DFT-r2SCAN run on Cu2NiO2 (No. 15) finished: largest spin moment within a sphere = 1.47 μB
r2SCAN+rVV10 run on RbKAgAs (No. 40) finished: hole mass (along b) = 2.6 m_e, hole mass (along a) = 3.3 m_e, hole mass (along c) = 9.9 m_e
r2SCAN with spin–orbit coupling run on C5H9NO4 (No. 72) finished: valence spin splitting = 0.00 meV, valence spin splitting coefficient α = 0.00 eV Å, conduction spin splitting = 0.00 meV, conduction spin splitting coefficient α = 0.00 eV Å
DFT-r2SCAN run on Co2FeGa (Fm-3m) finished: mean Bader basin volume (Co) = 11.8 Å³, mean Bader basin volume (Fe) = 10.6 Å³, mean Bader basin volume (Ga) = 11.5 Å³
DFT-r2SCAN run on FePd6Bi (No. 123) (remark: metallic, and in good metals electrons carry most of the heat) finished: bulk over shear modulus = 3.14, longitudinal sound speed = 4.38 km/s, transverse sound speed = 2.07 km/s, mean sound speed = 2.33 km/s, Debye temperature = 277 K, minimum lattice thermal conductivity = 0.75 W/(m K)
r2SCAN and HSE06 run on SrCu3O4 (No. 65) finished: strongest infrared line = 539 cm-1, strongest infrared line's intensity = 1729 km/mol, total infrared intensity = 4211 km/mol, highest polar longitudinal frequency = 679 cm-1
DFT-r2SCAN run on WAs2 (No. 12), Y dopant on a W site, substitution level 1/12 finished: substitution energy = -1.6 eV
DFT-HSE06 run on InV0.75P0.25O4 (No. 63), random mixed crystal finished: theoretical band gap with spin-orbit coupling = 4.70 eV, theoretical gap bowing = 1.93 eV
DFT-r2SCAN run on CrMnAs2 (No. 31) finished: density of states within about 0.2 eV of the Fermi level = 0.560 states/eV per atom, spin polarisation near the Fermi level = -29.47 %, largest spin moment on one atom = 2.545 μB
DFT (LDA) run on CrIn12 (No. 204) (remark: not the ground state; doubtful: it includes the strain energy of another functional's geometry) finished: formation energy = 0.1 eV/atom
DFT-HSE06 run on TiTaNbRh (No. 99), (110)-oriented surface, t_film = 9.0 Å (remark: doubtful: it includes the strain energy of another functional's geometry) finished: surface energy = 2.4 J/m2
r2SCAN+rVV10 run on KTl2UBr8 (No. 10) finished: theoretical least direct gap = 0.89 eV, theoretical band gap with spin-orbit coupling = 0.75 eV
r2SCAN with HSE06 band edges run on Sc2SeS2 (No. 71), Se self-interstitial, growth conditions giving the lowest defect formation energy (remark: further charges may be stable) finished: formation energy with Fermi level in mid gap = 0.85 eV
DFT-HSE06 run on Pd2NiSn (No. 225) finished: density of states within about 0.2 eV of the Fermi level = 0.411 states/eV per atom, mean Fermi velocity = 8.456 10⁵ m/s
DFT-PBEsol run on ordered Cs0.5K1.5S (No. 115) finished: elastic Debye temperature = 175.6 K
DFT-HSE06 run on β-Si3N4, O dopant on a N site adjacent to an interstitial H atom (remark: the host may rearrange around O_N–H_i(-4); some electrons of O_N–H_i(-4) may be the host's own; O_N–H_i(-4) may not be converged) finished: metastable transition level above valence band (-3/-4) = 5.31 eV, metastable transition level below conduction band (-3/-4) = 0.47 eV
r2SCAN+U+rVV10 run on UTiBr6 (No. 12) finished: hole mass (along [101]) = 0.99 m_e, hole mass (along b) = 20 m_e, hole mass (along [10−1]) = 22 m_e
DFT-r2SCAN run on Na2BaMo2O8 (No. 15) finished: bulk modulus = 20 GPa
DFT-r2SCAN run on NdAgAs2 (No. 62) finished: volume = 22 Å³/atom [lab value: NdAgAs2 (Pmmn): volume 21.34 Å³/atom (diffraction)]
r2SCAN+rVV10 run on Tl5InI6 (No. 12) finished: electrons per atom (filled shells, Tl 6s) = 2.0, band centre from the valence band top (filled shells, Tl 6s) = -4.55 eV, electrons per atom (filled shells, Tl 6p) = 0.9, electrons per atom (filled shells, In 5s) = 1.9, band centre from the valence band top (filled shells, In 5s) = -2.82 eV, electrons per atom (filled shells, In 5p) = 1.0
DFT-r2SCAN run on PtAg (No. 59) finished: plasma frequency = 7.09 eV, rms Fermi velocity = 9.06 ×10⁵ m/s, resistivity times mean free path = 9.07 ×10⁻¹⁶ Ω m², lowest plasma frequency = 5.75 eV, highest plasma frequency = 7.87 eV, resistivity times mean free path along best axis = 7.17 ×10⁻¹⁶ Ω m²
DFT-HSE06 run on ordered In0.25Al0.75P (No. 215), (100)-oriented surface, terminated by In (out of InAl), with 2 P beneath, from the bulk band edges finished: surface ionization energy = 5.2 eV
DFT-r2SCAN run on NaNd3GeS7 (P63), at 300 K finished: frequency below which heat is carried (50%) = 38 cm-1, frequency below which heat is carried (90%) = 92 cm-1
r2SCAN+rVV10 run on Tl4RhSbCl12 (No. 123) finished: quadrupole coupling size (Sb) = 42.1 MHz, highest NQR line (Sb) = 12.6 MHz